- Sr$_2$La$_2$Cr$_3$MoO$_{12}$ (space group C2/m): r2SCAN+U shifted to the HSE06 gap long-wavelength refractive index 2.33, electronic contribution to the dielectric constant 5.41, n(589 nm) 2.50, Δn (long-wavelength limit) 0.083, birefringence value (Δn) at λ = 589 nm 0.174, direct-transition absorption onset at α = 1 × 10⁴ cm⁻¹ 2.29 eV
- CaOsO$_4$ (space group I4$_1$/a): HSE theoretical minimum direct band gap 2.005 eV, largest atomic spin magnetic moment 0.858 Bohr magnetons
- Ca4AuBiO (space group I4mm): r2SCAN+rVV10 reflectivity (450 nm) 40 %, reflectivity (550 nm) 30 %, reflectivity (633 nm) 22 %, reflectivity (650 nm) 21 %
- RbGdSiSe4 (space group P21): r2SCAN+rVV10 magnetic moment per atom 0.00 Bohr magnetons per atom
- AlB$_2$N$_3$ (space group P6$_3$/mcm): N12 theoretical band gap 3.21 eV
- YSbS3 (space group P21/m): r2SCAN+SOC (remark: The undoped crystal's own electrons and holes change the coefficient by 10 μV/K or more up to 10¹⁸ per cm³ at 900 K, and the second set's often at heavier doping and lower temperature too. Those values hang on the gap, and on giving electrons and holes the same relaxation time. r2SCAN usually makes a gap too narrow. HSE06 gives these bands a gap of 1.36 eV) intrinsic thermopower at 600 K -31 μV/K, intrinsic thermopower at 900 K -64 μV/K
- CH on PtSeTe: HSE06 with r2SCAN's spin-orbit shift theoretical band gap of the bottom layer 1.13 eV, theoretical band gap of the top layer 4.32 eV
- L12-ordered CoPt$_3$: r²SCAN maximum magnetic moment on an individual atom 2.30 Bohr magnetons, saturation magnetic polarisation J$_s$ 0.62 T, magnitude of the spin polarisation P at the Fermi energy 8 %, E(lowest non-FM order) − E(FM) 50 meV per magnetic atom; vs measured: ordered moment 1.64 μB (L1_2 ordered, for Co, bulk, chemically ordered, polarized neutron scattering), saturation magnetisation 0.377 T
- KZn2BO3Cl2 (space group R32, no. 155), holes in the valence band: r2SCAN+SOC Seebeck coefficient (1e+18 cm⁻³ doping, 900 K) 763 μV/K, Seebeck coefficient (1e+19 cm⁻³ doping, 900 K) 565 μV/K, Seebeck coefficient (1e+20 cm⁻³ doping, 900 K) 366 μV/K, Seebeck coefficient (1e+21 cm⁻³ doping, 900 K) 166 μV/K
- Sc3IrZn (space group Cmcm): r²SCAN V/N 19.2 Å³ per atom
- SrNpO$_3$ (space group Imma): r²SCAN heat of formation -3.41 eV/atom
- Rb$_4$ZrS$_4$ (space group P4$_2$/nmc): r2SCAN+rVV10 electron DOS effective mass 0.90 m₀, effective density of states in the conduction band at room temperature 2.2e+19 cm⁻³, energy distance from the lowest conduction band to the next 0.14 eV, hole effective mass 6.0 m₀, hole density-of-states effective mass 8.9 m₀, valence-band effective DOS at room temperature 6.6e+20 cm⁻³
- Gd$_2$GeO$_5$ (space group Pnma), temp. 600 K: r²SCAN phonon thermal conductivity 3.4 W m⁻¹ K⁻¹, isotopically pure lattice thermal conductivity 3.4 W m⁻¹ K⁻¹, κ$_L$ at 100 nm grain size 2.4 W m⁻¹ K⁻¹, lattice contribution to the thermal diffusivity 1.2 mm²/s, ρc_v 2.84 MJ/(m³ K), anharmonic linewidth/frequency (heat-capacity-weighted, %) 5.6
- C$_4$H$_6$N$_4$O$_3$S$_2$ (space group P$\bar{1}$), pressure: 2 GPa: r2SCAN+D3(BJ)-ATM V/N 9.6 Å³ per atom; vs measured: C4H6N4O3S2 (P-1) at ambient pressure: volume 10.81 Å³/atom (100 K, diffraction)
- Au2Zn2In (space group P4/mbm): r²SCAN reflectivity (450 nm) 81 %, reflectivity (550 nm) 80 %, reflectivity (633 nm) 81 %, reflectivity (650 nm) 82 %
- ZrMn$_6$Si$_6$ (space group P6/mmm): r²SCAN Zr-4d N(E$_F$) per eV per Zr atom 0.37, Mn-3d N(E$_F$) per eV per Mn atom 0.31, Si-3p N(E$_F$) per eV per Si atom 0.082
- ZnBe$_4$Te$_5$ (space group R3m), temperature: 300: Boltzmann equation in PET-MAD, on a structure that the potential relaxed and DFT didn't κ$_C$/(κ$_P$ + κ$_C$) at room temperature (phonon BTE, ML potential) 0.38 %, relative contribution of four-phonon processes to the scattering of heat-carrying modes at room temperature, from the Boltzmann transport equation with a machine-learned potential 10.9 %, thermal-conductivity-weighted median phonon mean free path at room temperature from the BTE with a machine-learning interatomic potential 157.4 nm, a-axis lattice thermal conductivity at room temperature (BTE, machine-learned potential) 33.44 W m⁻¹ K⁻¹, phononic thermal conductivity κ$_{ph}$ parallel to the crystallographic b axis at room temperature from the BTE with a machine learning potential (MLP) 33.44 W m⁻¹ K⁻¹, lattice thermal conductivity along the c axis at room temperature (BTE, MLIP) 19.19 W m⁻¹ K⁻¹
- TiRhIrIn (space group F$\bar{4}$3m): r²SCAN density of electronic states at ε$_F$ 0.51 per eV per atom
- Ti$_3$RhPt$_2$ (space group P4/mmm): r²SCAN magnetic moment per atom 0.00 Bohr magnetons per atom
- NbV$_2$In$_3$ (space group C2/m): PET-OMAD-S (machine-learned potential) G$_{Hill}$ 49.75 GPa, Young's modulus E in the Hill approximation 132.9 GPa, ν$_{VRH}$ 0.336, speed of sound (longitudinal, polycrystalline) 4.857 km s⁻¹, polycrystalline transverse sound velocity 2.416 km s⁻¹, elastic Debye temperature θ$_D$ 310.8 K
- MgAl (space group P4/mmm): r²SCAN lowest zone-center optical phonon frequency (negative if imaginary) 216.2 cm⁻¹
- Rh$_3$Cu$_5$ (space group Cmmm): r²SCAN saturation magnetic polarisation J$_s$ 0.26 T, spin polarisation at the Fermi level -45 %
- HfBi (space group P2$_1$3): r²SCAN shear modulus G 44 GPa, Young's modulus of elasticity 115 GPa
- Mg$_3$ZnTe$_4$ (space group P$\bar{4}$3m), H at an interstitial site ($\mathrm{H_{i}}$), at the allowed chemical potentials that minimize its formation energy: r2SCAN+rVV10 with HSE06 band edges defect formation energy with E$_F$ halfway between the VBM and CBM 1.89 eV